With PBEsol, we obtain for PdPtZn10 (C2/m) an E_form of -0.24 eV atom⁻¹.
Calculations on Al3NiO6 (P1) (j: 0.1, double counting: following, bands: r2scan, kelvin: 600) with r²SCAN+DMFT at 600 K with J = 0.1 eV yield a magnetic-ion contribution to the states at the poorer edge of the DMFT gap (0 if there is no gap or a wide band sets it) of 52 %.
With HSE06, we obtain for CsSnBi (P63mc) a calculated minimum direct band gap of 0.32 eV, a calculated Eg (with SOC) of 0.15 eV and a calculated smallest direct gap including spin–orbit coupling (SOC) of 0.19 eV.
Calculations on perovskite samarium scandate with r2SCAN yield an electronic contribution to the dielectric constant of 4.47, a lattice contribution to the static dielectric constant of 19.4, an optical refractive index of 2.11, a Δn of 0.057, a below-bandgap Fresnel reflectance of 0.128 and a clamped-ion polarisability of 8.12 Å³ per formula unit. In the lab, SmScO3 (Pnma) shows a refractive index of 2.07 (film, ellipsometry at 400 nm).
With HSE06, we obtain for Se on Si's site next to interstitial F in diamond cubic Si (Fd-3m) a (+/0) thermodynamic transition level above the valence band edge of 1.08 eV and a (+/0) thermodynamic transition level below the conduction band edge of 0.06 eV.
With r²SCAN+SOC, we obtain for RhYGe2 (Immm) (remark: The undoped crystal's own electrons and holes change the coefficient by 10 μV/K or more up to 10²¹ per cm³ at 300 K, up to 10²¹ at 600 K and up to 10²¹ at 900 K, and the second set's often at heavier doping and lower temperature too. Those values, of which some even have their sign reversed, hang on the overlap, and on giving electrons and holes the same relaxation time) a thermoelectric power of the undoped crystal parallel to the c axis at 300 K of -15 uV/K, a thermoelectric power of the undoped crystal parallel to the c axis at 600 K of -18 uV/K and a thermoelectric power of the undoped crystal parallel to the c axis at 900 K of -22 uV/K.
Calculations on holes in Ga5P3Se3 (Pmm2) with r²SCAN+SOC (remark: The undoped crystal's own electrons and holes change the coefficient by 10 μV/K or more up to 10¹⁸ per cm³ at 900 K, and the second set's often at heavier doping and lower temperature too. Those values hang on the gap, and on giving electrons and holes the same relaxation time. r2SCAN usually makes a gap too narrow. HSE06 gives these bands a gap of 1.58 eV) yield a Seebeck coefficient α for a doping density of 1e+18/cm³ at 900 K of 603 uV/K, a Seebeck coefficient α for a doping density of 1e+19/cm³ at 900 K of 435 uV/K, a Seebeck coefficient α for a doping density of 1e+20/cm³ at 900 K of 239 uV/K and a Seebeck coefficient α for a doping density of 1e+21/cm³ at 900 K of 65 uV/K.
With r2SCAN, we obtain for CaPd2Sb2 (I4/mmm) a real part of the dielectric constant at a wavelength of 633 nm of -1.2 and an absorptive part ε2 of the complex permittivity for 633 nm light of 13.
Calculations on Al2NiCo (P21/m) with PET-OMat-S (machine-learned potential) yield a lowest optical-branch frequency at the BZ center (negative for an imaginary mode) of 123.8 cm⁻¹.
With PBE0, we obtain for the N_O-Nb_Sn associate in rutile stannic oxide (P42/mnm) a binding energy (positive means attraction) for (N_O–Nb_Sn)^+ formed from N_O^0 + Nb_Sn^+ of -0.16 eV and a binding energy (positive means attraction) for (N_O–Nb_Sn)^0 formed from N_O^- + Nb_Sn^+ of 0.94 eV.
Calculations on MgAl6O10 (Cm) with r2SCAN yield a powder SHG coefficient of 0.04 pm/V, a largest second-harmonic generation d coefficient for all-parallel polarisations of 0.08 pm/V and a nonlinear optical Miller delta δM of 0.005 pm/V.
With r²SCAN+U, we obtain for BaMn(BO3)2 (R-3) a Vzz(Ba) of -11.5 ×10²¹ V/m², an EFG asymmetry parameter η at the Ba site of 0.00, a magnitude of the Ba quadrupole coupling constant of 65.8 MHz, a highest NQR transition frequency for Ba of 32.9 MHz, a Vzz(Mn) of 0.29 ×10²¹ V/m² and an EFG asymmetry parameter η at the Mn site of 0.00.
With SG4, we obtain for ordered Ba0.5Ca0.5IrGe3 (Amm2) (9 GPa) a V/N of 18.4 Å³ per atom.
With HSE06+D3, we obtain for TeSe2 (P-3m1) a V/N of 25.3 Å³ per atom.
Calculations on UYO4 (I41/amd) with r2SCAN yield a shear modulus of 68 GPa and an E of 184 GPa.
With HSE06, we obtain for YbMg2Sb2 (P-3m1) a calculated VBM–CBM gap of 0.84 eV.